{"compound": "TiAs2O7", "space_group": "No. 14", "method": "r²SCAN", "mean on-site force constant Φii of Ti [N/m]": 345, "mean on-site force constant Φii of As [N/m]": 766, "mean on-site force constant Φii of O [N/m]": 284}
{"compound": "Sc4GeS2", "space_group": "No. 63", "system": "(100) surface plane, Sc4GeS2-terminated, with Sc4GeS2 beneath", "method": "r²SCAN", "mean tensile surface stress (τ11 + τ22)/2 [N/m]": -0.1}
{"compound": "C14H14B2CuN2O8S4", "space_group": "No. 2", "method": "r2SCAN+rVV10", "Vzz(N) [×10²¹ V/m²]": 1.83, "η of the EFG at N": 0.68, "unsigned quadrupole coupling constant (QCC) of N [MHz]": 0.905, "highest nuclear quadrupole resonance frequency of nitrogen [MHz]": 0.832, "Vzz(Cu) [×10²¹ V/m²]": -3.15, "η of the EFG at Cu": 0.61}
{"compound": "Cs3Bi2Br9", "space_group": "No. 164", "system": "bismuth-site cobalt", "method": "r2SCAN+rVV10 with HSE06 band edges", "remark": "further charges may be stable", "(0/-1) thermodynamic transition level above the valence band edge [eV]": 0.73, "(0/-1) thermodynamic transition level below the conduction band edge [eV]": 2.40}
{"compound": "Zr3GaC2", "space_group": "No. 194", "system": "dilute Si dopant", "method": "r²SCAN", "remark": "it replaces Ga", "solution energy at the solubility limit [eV]": 0.52, "volume change of the host lattice [Å³ per solute atom]": -2.8}
{"compound": "SrP2O6", "space_group": "No. 14", "method": "r²SCAN", "gravimetric heat capacity at constant volume (298 K) [J g⁻¹ K⁻¹]": 0.590}
{"compound": "YInV2O8", "space_group": "No. 119", "method": "r²SCAN", "peak center of the strongest Raman line [cm-1]": 58, "percentage contribution of the strongest mode to the total integrated Raman intensity": 40, "scattering efficiency of the strongest Raman line [×10⁻⁹ per cm per sr]": 630, "Raman scattering efficiency integrated over the whole spectrum [×10⁻⁹ per cm per sr]": 1600, "average electronic dielectric constant": 4.25}
{"compound": "C12H9Cl4NO2", "space_group": "P-1", "method": "HSE06", "theoretical lowest direct bandgap [eV]": 3.60, "theoretical band gap including spin-orbit coupling [eV]": 3.52}
{"compound": "TaZr3Ga2", "space_group": "Fmm2", "method": "MACE-MPA-0 (machine-learned potential)", "bulk modulus [GPa]": 107}
{"compound": "SrCuBi", "space_group": "P63/mmc", "method": "PBEsol", "theoretical bandgap energy [eV]": 0.00}
{"compound": "SrAl2Si2O8", "space_group": "P-3c1", "method": "r²SCAN", "E above hull [meV per atom]": 8, "cohesive energy [eV per atom]": 6.42, "density ρ [g/cm^3]": 3.04, "experiment": "SrAl2Si2O8 (phase not stated): density 3.12 g/cm³ (specific gravity)"}
{"compound": "Ni2CuGa3", "space_group": "P-3m1", "system": "on the lattice of Ni2CuAl3", "method": "HSE06", "theoretical bandgap energy [eV]": 0.00}
{"compound": "CdBiS2I", "space_group": "C2/m", "system": "on the lattice of MgBiS2I", "method": "mTASK", "theoretical min. direct gap [eV]": 2.804}
{"compound": "La4Cu3Ag", "space_group": "Pmm2", "method": "r²SCAN", "bulk modulus [GPa]": 48.8}
{"compound": "Sn3Bi3Sb", "space_group": "P-1", "system": "119Sn Mössbauer spectrum", "method": "r2SCAN+rVV10", "average Mössbauer isomer shift (IS) referenced to CaSnO3 or SnO2 [mm/s]": 2.49}
{"compound": "Ti7Zn2In3", "space_group": "No. 69", "method": "r²SCAN", "first-neighbor distance r(Ti–Zn) [Å]": 2.78, "first-neighbor distance r(Zn–In) [Å]": 2.85, "minimum Ti–Ti interatomic distance [Å]": 2.87, "first-neighbor distance r(Ti–In) [Å]": 2.88}
{"compound": "CrSbS3", "space_group": "No. 62", "method": "r2SCAN+rVV10", "net magnetic moment μ [μB/atom]": 0.60}
{"compound": "LaNi3Cu2", "space_group": "No. 191", "method": "r²SCAN", "ratio of absorption cross-section to particle volume for a small sphere suspended in water at wavelengths of 400 to 700 nm [μm²/μm³]": 17, "ratio of absorption cross-section to particle volume for a small sphere suspended in water at wavelengths of 700 to 1350 nm [μm²/μm³]": 3.9}
{"compound": "CsBaFe2Br8", "space_group": "P1", "method": "r2SCAN+U+rVV10", "number of 4p electrons per bromine atom in filled states": 5.6, "centroid of the occupied Br 4p PDOS (E_VBM = 0) [eV]": -2.34}
{"compound": "Mn(VO)2(PO4)2", "space_group": "No. 14", "method": "r2SCAN+U", "Vzz(Mn) [×10²¹ V/m²]": -3.16, "η of the EFG at Mn": 0.25, "unsigned quadrupole coupling constant (QCC) of Mn [MHz]": 25.2, "highest nuclear quadrupole resonance frequency of manganese [MHz]": 7.46, "Vzz(V) [×10²¹ V/m²]": 6.93, "η of the EFG at V": 0.26}
{"compound": "RbBa6SrBi3Te3", "space_group": "No. 146", "system": "(02-21) surface plane", "method": "r2SCAN+rVV10", "γ_surf [J/m^2]": 0.55}
{"compound": "Na2NpGeO6", "space_group": "No. 84", "method": "r²SCAN", "E above hull [meV per atom]": 0.0, "cohesive energy [eV per atom]": 5.19, "density ρ [g/cm^3]": 5.44, "ΔEf with SOC [eV per atom]": -2.467}
{"compound": "D022 TaPd3", "method": "LAK", "cell volume per atom [Å³ per atom]": 16.0, "experiment": "volume 15.01 Å³/atom (diffraction)"}
{"compound": "Na3Ni2CoO6", "space_group": "No. 12", "method": "r2SCAN+U", "E above hull [meV per atom]": 34, "density ρ [g/cm^3]": 4.79}
{"compound": "Ti2FeNiBi2", "space_group": "No. 122", "method": "r²SCAN", "modulus of rigidity (G) [GPa]": 56.5, "Young's modulus E [GPa]": 142, "ν": 0.25, "density ρ [g/cm^3]": 9.43, "bulk modulus [GPa]": 95.1, "universal elastic anisotropy index": 0.19}
{"compound": "wurtzite GaP", "system": "+1.6% strain applied along the [11-20] axis", "method": "GFN1-xTB (tight binding)", "cell volume per atom [Å³ per atom]": 22.7, "experiment": "unstrained GaP (F-43m): volume 20.24 Å³/atom (diffraction)"}
{"compound": "BaPtAgIn", "space_group": "No. 160", "method": "r²SCAN", "Vzz(In) [×10²¹ V/m²]": 21.2, "η of the EFG at In": 0.00, "unsigned quadrupole coupling constant (QCC) of In [MHz]": 395, "highest nuclear quadrupole resonance frequency of indium [MHz]": 65.8}
{"compound": "NbNi6Cu5", "space_group": "No. 10", "method": "r²SCAN", "average Nb Bader charge [e]": 1.22, "average Ni Bader charge [e]": -0.18, "average Cu Bader charge [e]": -0.02}
{"compound": "Nd2NiAl4Ge2", "space_group": "I4/mmm", "method": "r²SCAN", "intrinsic resistivity at 300 K [uOhm cm]": 26.7}
{"compound": "Ca2Fe3Sb(PO4)6", "space_group": "No. 146", "method": "r2SCAN+U", "valence band effective density of states Nv at 300 K [cm^-3]": 8.5e+19, "splitting between the top valence band and the next same-spin band [eV]": 0.21, "splitting between the highest spin-up and highest spin-down valence states [eV]": 0.06}
{"compound": "TaV3CN", "space_group": "No. 44", "system": "at the lattice parameters of TaMo3CN", "method": "PBEsol", "remark": "doubtful", "intrinsic resistivity at 300 K [uOhm cm]": 129.4}
{"compound": "LaSc2O4", "space_group": "Fd-3m", "method": "r²SCAN", "ratio of absorption cross-section to particle volume for a small sphere suspended in water at wavelengths of 400 to 700 nm [μm²/μm³]": 3.6, "ratio of absorption cross-section to particle volume for a small sphere suspended in water at wavelengths of 700 to 1350 nm [μm²/μm³]": 28}